First-principles data

MoCo₄Al₅ (P4/mmm, #123), -2.4% biaxial strain in the (001) plane by HSE03 → V/N 12 Å3/atom
V₃GaH₃ (Pm3̄n, #223) by r²SCAN → V/N 9 Å3/atom
hafnium disulfide (HfS₂) (R3̄m, #166), at 1 GPa by rev-vdW-DF2 → V/N 22 Å3/atom
Li3Sr2Br7 (Cmc21) by r2SCAN+rVV10 → V/N 30 Å3/atom
InGa₆P₇ (Imm2, #44), +2.4% biaxial strain in the (001) plane by MACE-MPA-0 (machine-learned potential) → V/N 22 Å3/atom
Ru₂PdZn₉ (P4/mmm, #123) by r²SCAN → V/N 14 Å3/atom
Cs₂AgAuTiS₄ (C222, #21), at 2 GPa by HISS+SOC → V/N 26 Å3/atom
LuAg₂ (P6/mmm, #191) by PBEsol → V/N 20 Å3/atom
Y₂Fe₂CSi₂ (C2/m, #12), at 3 GPa by LDA → V/N 14 Å3/atom
tantalum pentoxide (Ta₂O₅) (P3̄c1, #165) by r2SCAN+rVV10 → V/N 13 Å3/atom; vs lab value: Ta2O5 (Pmmm): volume 12.73 Å³/atom (diffraction)
Y₂ScTe₄ (C2/m, #12) by r²SCAN → V/N 32 Å3/atom
MnAu₄Zn₂ (I4/mmm, #139) by r²SCAN → V/N 17 Å3/atom